Calculated properties

| Compound | Symmetry | Case | experimental value | Theory | Remark | Result |
|---|---|---|---|---|---|---|
| SnZnCu2Se4 | I-42m | - | SnZnCu2Se4 (I-4): highest zone-centre phonon 236 cm⁻¹ (powder, Raman) | r²SCAN | without LO-TO splitting | top optical phonon 228 cm⁻¹ |
| TiRhAs | Pnma | - | - | r2SCAN with spin–orbit coupling | The undoped crystal's own electrons and holes change the coefficient by 10 μV/K or more up to 10²¹ per cm³ at 300 K, up to 10²¹ at 600 K and up to 10²¹ at 900 K, and the second set's often at heavier doping and lower temperature too. Those values hang on the overlap, and on giving electrons and holes the same relaxation time. r2SCAN can close a real gap. HSE06 gives these bands no gap | undoped Seebeck coefficient (a, 300 K) 8 μV/K; undoped Seebeck coefficient (a, 600 K) 9 μV/K; undoped Seebeck coefficient (a, 900 K) 15 μV/K; undoped Seebeck coefficient (b, 300 K) 34 μV/K; undoped Seebeck coefficient (b, 600 K) 22 μV/K; undoped Seebeck coefficient (b, 900 K) 18 μV/K |
| TlK2PO4 | Imm2 | +1.5% (001) biaxial strain | - | r²SCAN | - | volume 18 Å³ per atom |
| Ba8Sc | I4/mmm | - | - | r²SCAN | - | volume 60 Å³ per atom |